Task: give the experimental result for SrF2 (CaF2 type, Fm-3m, Z = 4).
Answer: unit cell volume 194.1 Å³, or 16.18 Å³ per atom

Q: What unit cell volume has been measured for Y3Sc2Al3O12 (Ia-3d, Z = 8, diffraction)?
A: 1848 Å³, or 11.55 Å³ per atom.

Task: give the experimental result for C2H9O7N5 (P-1, Z = 2, 173 K, diffraction).
Answer: unit cell volume 393.6 Å³, or 8.56 Å³ per atom

Task: give the experimental result for LuPd2Pb (Fm-3m, 16 atoms per cell, powder X-ray diffraction).
Answer: unit cell volume 304.8 Å³, or 19.05 Å³ per atom